Simulation summary

Compound & Space group & Method & Intrinsic resistivity at 300 K [μΩ-cm] & observed \\
\hline
YAuSn & P6₃mc & PBEsol with spin–orbit coupling & 47 & - \\
SrAl2 & Imma & DFT (r2SCAN) & 28 & - \\
CaTaIr & P4/nmm & DFT (PBEsol) & 16 & - \\
purple plague (AuAl₂) & Fm-3m & PBEsol with spin–orbit coupling & 7 & resistivity = 7.9 μΩ cm (face-centred cubic) \\
PtIr₃ & Cmmm & DFT (PBEsol) & 7 & - \\
Sc₂Ru₁₂P₇ & P-6 & DFT (r2SCAN) & 100 & - \\
platinum cobaltate delafossite & - & DFT (r2SCAN) & 4 & resistivity = 1.82 μΩ cm (in the basal plane, 295 K, ion-beam-patterned bars) \\
CuAsSe & P-3m1 & DFT (PBEsol) & 48 & - \\